Calculated properties

[PBE0] filled skutterudite CeOs4P12: energy of formation = -0.77 eV per atom
[r2SCAN+rVV10 shifted to the HSE06 gap] Li3TeI (space group P21/m): onset of direct absorption at 1 per μm = 4.16 eV, calculated onset above band gap = 0.53 eV, onset of direct absorption at 10 per μm = 4.69 eV, direct absorption at 589 nm = 0.00 per μm, efficiency of an ideal solar cell 0.5 μm thick by direct absorption = 0.0 %
[DFT-r2SCAN] Co2ZrAl (space group #225): density = 6.97 g/cm³, energy above competing phases = -85 meV/atom, cohesive energy = 5.18 eV/atom, states at Fermi level = 0.24 per eV per atom
[B1WC] ZnSe: calculated band gap = 2.23 eV [expt.: band gap = 2.7 eV (bulk)]
[MACE-MPA-0+D3(BJ) (machine-learned potential)] In2O3 (space group #148): volume = 13.8 Å³ per atom [expt.: In2O3 (R-3c): volume = 12.61 Å³/atom (diffraction)]
[r2SCAN+U shifted to the HSE06 gap] CsUWO6 (space group #74): refractive index at long wavelengths = 2.07, electronic permittivity = 4.27, refractive index at 589 nm = 2.14, birefringence at long wavelengths = 0.033, birefringence at 589 nm = 0.032, onset of direct absorption at 1 per μm = 4.08 eV
[DFT-r2SCAN] YCoGa5 (space group #123), (101) facet, a half layer of Y termination above Ga: work function = 3.58 eV
[HSE06 with spin–orbit coupling] Ba3Y2O6 (space group #139), hole-type charge carriers: highest power factor over relaxation time (300 K) = 7.9 ×10¹⁰ W/(m K² s), highest power factor over relaxation time (600 K) = 25 ×10¹⁰ W/(m K² s), highest power factor over relaxation time (900 K) = 38 ×10¹⁰ W/(m K² s)
[r2SCAN+U] 2H-CuFeO2 (space group #194), calculated at 300 K: median speed (heat carriers along the worst direction) = 2.5 km/s, median lifetime (heat carriers along the worst direction) = 28 ps
[r2SCAN with HSE06 band edges] monoclinic ZrO2 (space group P21/c), interstitial Ni (remark: further charges may be stable): zero phonon line (hole capture at charge +1) = 2.80 eV, relaxation energy (hole capture at charge +1) = 1.08 eV, mean phonon energy (hole capture at charge +1) = 63 meV, lower bound on the Huang Rhys factor (hole capture at charge +1) = 17.3, classical barrier to nonradiative capture (hole capture at charge +1) = 0.68 eV, emission peak if radiative (hole capture at charge +1) = 1.72 eV
[r2SCAN shifted to the HSE06 gap] Na3Tm2ScO6 (space group #12): refractive index at long wavelengths = 1.81, electronic permittivity = 3.27, refractive index at 589 nm = 1.84, birefringence at long wavelengths = 0.091, birefringence at 589 nm = 0.098, Abbe number = 43
[r2SCAN+U] Th2S3-type Ti2O3 (space group Pnma), (001) surface, ending in TiO over O: moment within spheres of topmost atoms (Ti) = 0.51 μB
[r2SCAN with spin–orbit coupling] Ca4Te2SeS (space group P2/m): undoped Seebeck coefficient (best conducting, 900 K) = -127 μV/K, undoped Seebeck coefficient (second, 900 K) = -164 μV/K, undoped Seebeck coefficient (third, 900 K) = -639 μV/K
[DFT-r2SCAN] Lu2Ta2O7Cl2 (space group C2/m): hole mass (at 6° from c) = 2.1 m_e, hole mass (along b) = 2.5 m_e, hole mass (at 6° from the normal to the bc plane) = 17 m_e
[r2SCAN's bands fitted to HSE06's (with spin-orbit coupling)] RbCu3Se2 (space group P-3m1), temperature: 600, bands: hse06, doping: 19: band gap of the bands used, in HSE06 with spin-orbit coupling, negative for an overlap = 2.60 eV
[r2SCAN+rVV10] Au2Se3 (space group P21/m), no spin: density = 8.82 g/cm³, cohesive energy = 3.19 eV/atom, states at Fermi level = 0.086 per eV per atom [expt.: Au2Se3 (amorphous): density = 4.65 g/cm³]